Computed values

We ran r²SCAN+U and HSE06 on Rb2UF6 (space group Cmcm) (remark: has imaginary modes) and found that its ε_∞ is 2.24, its ε_ion is 5.81, its index of refraction is 1.50, its birefringence is 0.015, its R (below E_g) is 0.040 and its α_e is 11.1 Å³ per formula unit. In the lab, Rb2UF6 (phase not stated) shows a refractive index of 1.477 (middle principal value). When KAgF5 (space group C2/m) is calculated with DFT (r2SCAN), the interband part of Im ε(ω) at a photon energy of 0.5 eV is 0.00, the interband part of Im ε(ω) at a photon energy of 0.75 eV is 0.00, the interband part of Im ε(ω) at a photon energy of 1 eV is 0.01, the interband part of Im ε(ω) at a photon energy of 1.25 eV is 0.08, the interband part of Im ε(ω) at a photon energy of 1.5 eV is 0.22 and the interband part of Im ε(ω) at a photon energy of 2 eV is 0.33. We ran DFT (r2SCAN) on ScNiCuSn (space group F-43m) and found that its Sc 3d projected DOS at the Fermi level (states/eV per Sc atom) is 0.58, its Ni 3d projected DOS at the Fermi level (states/eV per Ni atom) is 0.42, its Cu 3d projected DOS at the Fermi level (states/eV per Cu atom) is 0.091, its Sn 5s projected DOS at the Fermi level (states/eV per Sn atom) is 0.015 and its Sn 5p projected DOS at the Fermi level (states/eV per Sn atom) is 0.21. When a ThNiSn (110)/Sb2S3 (100) stack is calculated with r²SCAN+rVV10, the work of interfacial separation is 1.81 J/m2, the shortest interatomic distance across the interface is 2.26 Å and the interface dipole Δ is -0.92 eV. We ran DFT (r2SCAN) on ScTaNi2Pt4 (space group Pmm2) and found that its d ln M/d ln V is 9.17 and its bulk modulus is 219 GPa. When the RuAl (111)/SrCu2O2 (100) interface is calculated with r²SCAN+rVV10 with HSE06 band edges (remark: this method failed a lab check: a barrier's change between two metals on one substrate), the φ_Bn is 1.44 eV and the φ_Bp is 1.65 eV. When the O_i defect in Sb2(SO4)3 (space group P21/c) is calculated with r²SCAN with HSE06 band edges, the zero-phonon line for electron capture in charge state -1 is 3.69 eV, the Franck–Condon relaxation energy on electron trapping by the -1 charge state is 1.90 eV, the avg. phonon energy (e⁻ capture at q = -1) is 61 meV, the lower-bound Huang-Rhys factor for capture of an electron by the defect with charge -1 is 31.3, the configuration-coordinate crossing-point barrier for electron capture by the -1 charge state is 0.42 eV and the emission peak energy for radiative electron capture in charge state -1 is 1.79 eV. When NbTi3P2 (space group I4mm) is calculated with PET-OMat-S (machine-learned potential), the arithmetic mean of the Voigt and Reuss shear moduli is 89.52 GPa, the aggregate Young's modulus Y (VRH) is 226.6 GPa, the single-crystal elastic constant C11 is 250.4 GPa, the single-crystal elastic constant C12 is 114.6 GPa, the single-crystal elastic constant C13 is 101.0 GPa and the single-crystal elastic constant C33 is 323.2 GPa. We ran hybrid DFT (HSE06) on NaCuIn2S4 (space group I-4) and found that its enthalpy of formation is -0.79 eV/atom. When the Er_Zr defect in MgZrN2 (space group R-3m) (in the growth that favours it most) is calculated with r²SCAN with HSE06 band edges, the E_form at the VBM (q = 0) is 2.06 eV and the E_form at the VBM (q = -1) is 2.07 eV. We ran r²SCAN shifted to the HSE06 gap on Na2CuP (space group Cmcm) and found that its refractive index extrapolated to infinite wavelength is 2.88, its ε_∞ is 8.31, its Δn (long-wavelength limit) is 0.853, its optical anisotropy Δn (589 nm) is 1.018, its absorption threshold for vertical transitions at α = 1 μm⁻¹ is 1.72 eV and its calculated absorption threshold measured from the band-gap energy is 0.41 eV. We ran r²SCAN+U on ZnV2O4 (space group I41/a) and found that its average linear CTE at 100 K is 1.1 10⁻⁶/K, its average linear CTE at 200 K is 3.8 10⁻⁶/K, its average linear CTE at room temperature is 5.5 10⁻⁶/K, its average linear CTE at 400 K is 6.3 10⁻⁶/K, its average linear CTE at 500 K is 6.8 10⁻⁶/K and its average linear CTE at 700 K is 7.3 10⁻⁶/K. When MgTi5Mn4 (space group P4/mmm) is calculated with DFT (r2SCAN), the resistivity–mean free path product along the worst axis is 43.6 ×10⁻¹⁶ Ω m² and the current spin polarization is -35 %. We ran hybrid DFT (HSE06) on a (11-20) slab of Nb3WCN3 (space group P3m1) (5.9 Å film) and found that its average DOS within approximately ±0.2 eV of the Fermi level is 0.446 states/eV per atom. When CaAg2F8 (space group I422) is calculated with DFT (r2SCAN), the ω_LO,max is 626 cm-1. When YMoO3 (space group Pnma) is calculated with r²SCAN+U (remark: without LO-TO splitting), the top zone-centre optical mode is 676 cm-1. We ran hybrid DFT (HSE06) on Sn3SiO8 (space group P3) and found that its maximum phonon frequency at Γ (simulation cell) is 1104 cm-1. We ran DFT (LDA) on CrGeF4 (space group C2/c) (at 3 GPa) and found that its maximum local spin moment is 3.950 μB. We ran r²SCAN+U shifted to the HSE06 gap on V2O2F3 (space group P-1) and found that its refractive index extrapolated to infinite wavelength is 2.19, its ε_∞ is 4.78, its refractive index at 589 nm is 2.67, its Δn (long-wavelength limit) is 0.277, its optical anisotropy Δn (589 nm) is 0.734 and its absorption threshold for vertical transitions at α = 1 μm⁻¹ is 2.17 eV. We ran DFT (r2SCAN) on Ru3Al2Si (space group Immm) (spin-orbit: if heavy) and found that its minimum over directions of the phonon-limited resistivity ρ at room temperature (r2SCAN, with SOC correction if any) is 7.60 μΩ-cm, its resistivity anisotropy ρ_max/ρ_min (r2SCAN, with any spin-orbit correction) is 1.29, its phonon-limited resistivity at 77 K from the Ziman formula (r2SCAN, including any spin-orbit correction) is 0.90 μΩ-cm, its r2SCAN phonon-limited temperature coefficient of resistivity α at room temperature with any correction for spin-orbit coupling is 0.387 % per K, its electron Drude lifetime τ_D at room temperature from r2SCAN, with spin–orbit correction if any is 14.4 fs and its unscreened free-carrier plasma energy (r2SCAN meta-GGA, any SOC correction included) is 6.40 eV. When the Ag_Ga defect in chalcopyrite AgGaSe2 (in the growth that favours it most) is calculated with r²SCAN+rVV10 with HSE06 band edges (remark: further charges may be stable), the E_form at the VBM (q = +1) is 1.58 eV, the E_form at the VBM (q = -1) is 1.63 eV and the E_form at the VBM (q = -2) is 2.67 eV. We ran DFT (r2SCAN) on Nb19.4Ti6.2Ta3.8O70.5 glass (remark: a learned potential made the glass) and found that its static dielectric constant ε_0 is 24.414. We ran rev-vdW-DF2 on Zr2N (space group I41/amd) and found that its average DOS within approximately ±0.2 eV of the Fermi level is 0.428 states/eV per atom and its energy difference ΔE with respect to the P42/mnm phase is 4.71 meV atom⁻¹. When Al7P4As3 (space group Cm) is calculated with HSE12s, the calculated max. energy gap near E_F is 2.089 eV and the calculated energy gap between occupied and unoccupied states is 2.089 eV. When rutile MgF2 (space group P42/mnm) is calculated with PET-MAD-S 1.6 (machine-learned potential), the atomic volume is 10.8 Å3/atom. When it is measured, the volume is 10.88 Å³/atom (diffraction). When RbCuCl3 (space group P63/mmc) is calculated with r²SCAN+rVV10 (remark: has imaginary modes), the lowest phonon frequency ω_min (imaginary shown as negative) is -268 cm-1. When Ca2Ir2Pt (space group Immm) is calculated with DFT (r2SCAN), the shear modulus G is 45.6 GPa, the elastic modulus (E) is 121 GPa, the negative ratio of transverse to axial strain is 0.33, the density ρ is 10.6 g/cm³, the bulk modulus is 108 GPa and the A_U is 2.3. We ran DFT (r2SCAN) on CmCuZnP2 (space group P3m1) and found that its plasma frequency ω_p is 0.90 eV, its Fermi velocity v_F (rms) is 3.94 ×10⁵ m/s, its interconnect figure of merit ρλ is 255 ×10⁻¹⁶ Ω m², its minimum unscreened plasma frequency is 0.87 eV, its highest plasma frequency ω_p in any direction is 0.91 eV and its figure of merit ρλ along the optimal transport axis is 251 ×10⁻¹⁶ Ω m². We ran DFT (r2SCAN) on CsLiNpO3 (space group Cmcm) and found that its enthalpy of formation is -2.70 eV/atom. When Ca4MgTa3N8 (space group R-3m) is calculated with DFT (r2SCAN), the ħω_p (intraband, unscreened) is 3.40 eV, the lowest principal unscreened plasma frequency is 3.18 eV, the energy of the lowest plasmon mode is 1.16 eV, the transparency bandwidth above the plasmon resonance is 0.09 eV, the solar absorptance at zero transmittance is 69 % and the luminous transmittance T_lum for a 10 nm thin film is 72 %. When Zr4PdAu (space group I422) is calculated with MS-B86bl, the atomic volume is 20.5 Å3/atom. When Sr2PdZn3Sn4 (space group P-4m2) is calculated with DFT (r2SCAN), the density ρ is 6.58 g/cm³.